Computed values

According to r2SCAN+rVV10, Sr3P2S8 in R-3c has a shear elastic modulus of 10.2 GPa, a modulus of elasticity of 27.7 GPa, a Poisson coefficient of 0.35, a mass density of 2.87 g/cm3, a bulk modulus under hydrostatic loading of 31.3 GPa and a universal anisotropy index A^U of 0.86. At the r2SCAN+rVV10 level, HgSbAs in P3m1 shows a shear elastic modulus of 15.6 GPa, a modulus of elasticity of 40.7 GPa, a Poisson coefficient of 0.30, a mass density of 8.56 g/cm3, a bulk modulus under hydrostatic loading of 33.0 GPa and a universal anisotropy index A^U of 4.1. At the r2SCAN level, Fe3Co2 in #123 shows a shear elastic modulus of 107 GPa, a modulus of elasticity of 271 GPa, a Poisson coefficient of 0.27, a mass density of 8.26 g/cm3, a bulk modulus under hydrostatic loading of 196 GPa and a universal anisotropy index A^U of 0.45. At the r2SCAN+rVV10 level, Bi3ScS6 in #148 shows a shear elastic modulus of 16.0 GPa, a modulus of elasticity of 43.9 GPa, a Poisson coefficient of 0.37, a mass density of 5.51 g/cm3, a bulk modulus under hydrostatic loading of 55.4 GPa and a universal anisotropy index A^U of 1.1. At the r2SCAN level, Ca(OH)2 in #14 shows a shear elastic modulus of 35.7 GPa, a modulus of elasticity of 88.5 GPa, a Poisson coefficient of 0.24, a mass density of 2.59 g/cm3, a bulk modulus under hydrostatic loading of 53.8 GPa and a universal anisotropy index A^U of 0.90. Measurements on Ca(OH)2 (P-3m1) find a shear modulus of 20.9 GPa (single crystal, Brillouin scattering), a Poisson's ratio of 0.23 (single crystal, Brillouin scattering) and a bulk modulus of 32.2 GPa (single crystal, Brillouin scattering). Measurements on Ca(OH)2 (P-3m1) find a Young's modulus of 38 GPa. Measurements on Ca(OH)2 (portlandite, P-3m1) find a density of 2.241 g/cm³ (calculated from X-ray cell). According to r2SCAN, La2Pd2SnP in #187 has a shear elastic modulus of 30.9 GPa, a modulus of elasticity of 83.0 GPa, a Poisson coefficient of 0.34, a mass density of 7.46 g/cm3, a bulk modulus under hydrostatic loading of 84.5 GPa and a universal anisotropy index A^U of 0.22. According to r2SCAN+rVV10, Cs2KInSb2 in #72 has a shear elastic modulus of 7.4 GPa, a modulus of elasticity of 19.2 GPa, a Poisson coefficient of 0.29, a mass density of 4.37 g/cm3, a bulk modulus under hydrostatic loading of 15.1 GPa and a universal anisotropy index A^U of 1.2. According to r2SCAN, ScB12 in #121 has a shear elastic modulus of 182 GPa and a modulus of elasticity of 430 GPa. At the r2SCAN level, TaPd6Cu in P4/mmm shows a shear elastic modulus of 69.3 GPa, a modulus of elasticity of 186 GPa, a Poisson coefficient of 0.34, a mass density of 12.4 g/cm3, a bulk modulus under hydrostatic loading of 193 GPa and a universal anisotropy index A^U of 1.3. According to r2SCAN, δ-WN in #187 has a shear elastic modulus of 175 GPa and a modulus of elasticity of 459 GPa. Experimentally, WN (phase not stated) has a Young's modulus of 390 GPa (single crystal). At the r2SCAN level, CuZn5 in #38 shows a shear elastic modulus of 56.6 GPa, a modulus of elasticity of 144 GPa, a Poisson coefficient of 0.28, a mass density of 8.03 g/cm3, a bulk modulus under hydrostatic loading of 107 GPa and a universal anisotropy index A^U of 0.19. According to r2SCAN+rVV10, BeSnSb2 in #122 has a shear elastic modulus of 35 GPa and a modulus of elasticity of 86 GPa. According to r2SCAN, PdTi3S6 in #163 has a shear elastic modulus of 36.2 GPa, a modulus of elasticity of 92.6 GPa, a Poisson coefficient of 0.28, a mass density of 4.06 g/cm3, a bulk modulus under hydrostatic loading of 68.7 GPa and a universal anisotropy index A^U of 1.4. At the r2SCAN+U level, Ta2MoO6 in #136 shows a shear elastic modulus of 92.8 GPa, a modulus of elasticity of 245 GPa, a Poisson coefficient of 0.32, a mass density of 8.56 g/cm3, a bulk modulus under hydrostatic loading of 226 GPa and a universal anisotropy index A^U of 2.1. At the r2SCAN level, Pb3Cu8O16 in #81 shows a shear elastic modulus of 43 GPa and a modulus of elasticity of 114 GPa. At the r2SCAN level, Y6As3P2Se in C2/m shows a shear elastic modulus of 60.3 GPa, a modulus of elasticity of 146 GPa, a Poisson coefficient of 0.21, a mass density of 5.20 g/cm3, a bulk modulus under hydrostatic loading of 85.6 GPa and a universal anisotropy index A^U of 0.44. According to r2SCAN, ScZr2In in #139 has a shear elastic modulus of 45.8 GPa, a modulus of elasticity of 117 GPa, a Poisson coefficient of 0.28, a mass density of 6.31 g/cm3, a bulk modulus under hydrostatic loading of 87.2 GPa and a universal anisotropy index A^U of 0.59. At the r2SCAN level, MnPdP in #129 shows a shear elastic modulus of 48.2 GPa, a modulus of elasticity of 131 GPa, a Poisson coefficient of 0.36, a mass density of 7.99 g/cm3, a bulk modulus under hydrostatic loading of 150 GPa and a universal anisotropy index A^U of 0.50. At the r2SCAN level, La5Ir3Al2 in I213 shows a shear elastic modulus of 22.4 GPa, a modulus of elasticity of 61.2 GPa, a Poisson coefficient of 0.36, a mass density of 8.74 g/cm3, a bulk modulus under hydrostatic loading of 74.3 GPa and a universal anisotropy index A^U of 0.33. At the r2SCAN level, GaGe2Si4As in #82 shows a shear elastic modulus of 60 GPa and a modulus of elasticity of 143 GPa. At the r2SCAN level, ScMgPdGa in #216 shows a shear elastic modulus of 35.6 GPa, a modulus of elasticity of 94.8 GPa, a Poisson coefficient of 0.33, a mass density of 5.85 g/cm3, a bulk modulus under hydrostatic loading of 93.3 GPa and a universal anisotropy index A^U of 2.4. According to r2SCAN, Nb4Co2C in #227 has a shear elastic modulus of 100 GPa, a modulus of elasticity of 261 GPa, a Poisson coefficient of 0.30, a mass density of 8.36 g/cm3, a bulk modulus under hydrostatic loading of 216 GPa and a universal anisotropy index A^U of 0.00. According to r2SCAN, ErTiSi in #129 has a shear elastic modulus of 62 GPa and a modulus of elasticity of 154 GPa. At the r2SCAN level, alpha-Mg2P2O7 in #14 shows a shear elastic modulus of 67.7 GPa, a modulus of elasticity of 171 GPa, a Poisson coefficient of 0.26, a mass density of 3.09 g/cm3, a bulk modulus under hydrostatic loading of 116 GPa and a universal anisotropy index A^U of 0.41. Experimentally, Mg2P2O7 (P21/c) has a density of 3.06 g/cm³ (monoclinic).